First-principles data

When TaNb5C6 (C2/m) is calculated with r2SCAN, the net magnetization is 0.00 μB per atom.
We ran r2SCAN+rVV10 on FeInIrS5 (Cc, No. 9) and found that its net magnetization is 0.00 μB per atom.
We ran r2SCAN+rVV10 on In4AsP3 (I-42m, No. 121) and found that its net magnetization is 0.00 μB per atom.
When VFe2Ru (F-43m) is calculated with r2SCAN, the net magnetization is 1.22 μB per atom.
We ran r2SCAN+rVV10 on TlBaNpS4 (I4mm, No. 107) and found that its net magnetization is 0.00 μB per atom.
We ran optB86b-vdW on hafnium silicon telluride (HfSiTe) (P4/nmm, No. 129) and found that its net magnetization is 0.00 μB per atom.
We ran revPBE on Fe2Mo3O8 (P63mc, No. 186) (remark: in its own antiferromagnetic order) and found that its net magnetization is 0.00 μB per atom.
We ran r2SCAN on Zr4Co3Rh3Ni6 (Fmmm) and found that its net magnetization is 0.28 μB per atom.
When PmIr2P2 (P4/nmm, No. 129) is calculated with r2SCAN (remark: 4f moments left out), the net magnetization is 0.00 μB per atom.
We ran r2SCAN on CeReH9 (P63/mmc, No. 194) and found that its net magnetization is 0.17 μB per atom.
We ran r2SCAN on Cu4IrO4 (I4/mmm, No. 139) and found that its net magnetization is 0.00 μB per atom.
We ran r2SCAN on BeCo2O4 (Fd-3m, No. 227) and found that its net magnetization is 0.00 μB per atom.
We ran r2SCAN+rVV10 on Sc2TiSnO6 (P63/mcm, No. 193) and found that its net magnetization is 0.00 μB per atom.
We ran PBEsol on CdBeS2 (Pna21, No. 33) and found that its net magnetization is 0.00 μB per atom.
We ran r2SCAN+U on Ra2CuO3 (Immm, No. 71) and found that its net magnetization is 0.00 μB per atom.
When Sr4CoN3 (Cmmm) is calculated with r2SCAN, the net magnetization is 0.00 μB per atom.
We ran r2SCAN+U on BiMnSbO6 (P42nm, No. 102) and found that its net magnetization is 0.00 μB per atom.
When Y2PaFe2 (C2/c, No. 15) is calculated with r2SCAN, the net magnetization is 0.00 μB per atom.
When the (010) surface of CrRh5 (Cmmm) (22.4 Å film) is calculated with PBEsol, the net magnetization is 0.12 μB per atom.
We ran r2SCAN on Sc2Ge (Pnma) and found that its net magnetization is 0.00 μB per atom.
We ran optB88-vdW+U on BiCrI6 (C2, No. 5) and found that its net magnetization is 0.38 μB per atom.
We ran r2SCAN on VCo5Al2 (R-3m, No. 166) (remark: doubtful) and found that its net magnetization is 0.86 μB per atom.
When CoNiGa8 (P4/mmm, No. 123) is calculated with r2SCAN, the net magnetization is 0.00 μB per atom.
Experiment gives Fe3N (P6322) a saturation moment per atom of 1.5 μB (spontaneous magnetisation). We ran r2SCAN on Fe3N (C2221) and found that its net magnetization is 0.00 μB per atom.